r2SCAN+rVV10 predicts that YScI6 in C2 has an E$_{form}$ of -1.52 eV per atom. r2SCAN+rVV10 gives CsTl2NbSe4 in I222 an E$_{form}$ of -0.85 eV per atom. Measurements on SnZnCu2S4 (I-4) find a formation enthalpy of -0.6058 eV/atom. rVV10 gives kesterite SnZnCu$_{2}$S$_{4}$ an E$_{form}$ of -0.50 eV per atom. DFT-PBEsol gives L12 Co$_{3}$Cr in Pm$\bar{3}$m an E$_{form}$ of 0.01 eV per atom. DFT-r2SCAN predicts that Co3SnSi in P4/nmm has an E$_{form}$ of -0.14 eV per atom. DFT-r2SCAN predicts that Sr$_{8}$O$_{7}$ in Fm$\bar{3}$m has an E$_{form}$ of -2.71 eV per atom. r2SCAN+rVV10 predicts that VNiCoSi$_{3}$ in I2$_{1}$2$_{1}$2$_{1}$ has an E$_{form}$ of -0.45 eV per atom. r2SCAN+rVV10 predicts that Sn$_{2}$Hg$_{3}$Cs$_{2}$S$_{8}$ in P$\bar{1}$ (remark: doubtful: it includes the strain energy of another functional's geometry) has an E$_{form}$ of -0.71 eV per atom. DFT-r2SCAN gives Y$_{11}$Si$_{10}$ in I4/mmm an E$_{form}$ of -0.83 eV per atom. r2SCAN+rVV10 gives MgSrTe$_{2}$ in I4/mcm an E$_{form}$ of -1.44 eV per atom. r2SCAN+rVV10 predicts that Ga$_{2}$ZnAs$_{2}$ in P6$_{3}$/mmc has an E$_{form}$ of -0.04 eV per atom. DFT-r2SCAN gives Mn$_{3}$TeO$_{6}$ in R$\bar{3}$ an E$_{form}$ of -1.68 eV per atom. DFT-PBEsol gives SnZnCuRu in F$\bar{4}$3m an E$_{form}$ of 0.04 eV per atom. r2SCAN+rVV10 gives Sr$_{3}$TeS$_{2}$ in C2/m an E$_{form}$ of -2.29 eV per atom. DFT-r2SCAN gives TiHoGe in P4/nmm an E$_{form}$ of -0.82 eV per atom. As measured, RuAl (Pm-3m) has a formation enthalpy of -120 kJ/mol. r2SCAN0 gives B2 RuAl in Pm-3m an E$_{form}$ of -0.93 eV per atom. DFT-r2SCAN gives NiHf$_{2}$ in I4/mcm an E$_{form}$ of -0.32 eV per atom. DFT-r2SCAN predicts that Ir$_{3}$RhZn$_{2}$S$_{8}$ in P$\bar{4}$3m has an E$_{form}$ of -0.66 eV per atom. r2SCAN+rVV10 predicts that PbCl2-type BaBrCl in Pnma has an E$_{form}$ of -2.75 eV per atom. r2SCAN+rVV10 predicts that InGaAs2 in I-42d has an E$_{form}$ of -0.39 eV per atom. DFT-r2SCAN gives Cs$_{2}$CeB$_{2}$O$_{6}$ in R$\bar{3}$m an E$_{form}$ of -2.75 eV per atom. DFT-r2SCAN predicts that Fe$_{2}$Mn$_{2}$AsSe$_{2}$ in P4/nmm has an E$_{form}$ of -0.51 eV per atom. Experiment gives PtO2 (phase not stated) a formation enthalpy of -133.98 kJ/mol (298 K). r2SCAN+D4 gives PtO$_{2}$ in R$\bar{3}$m an E$_{form}$ of -0.58 eV per atom. MACE-MPA-0 (machine-learned potential) gives TaLaSr$_{2}$O$_{6}$ in C2/m an E$_{form}$ of -3.26 eV per atom.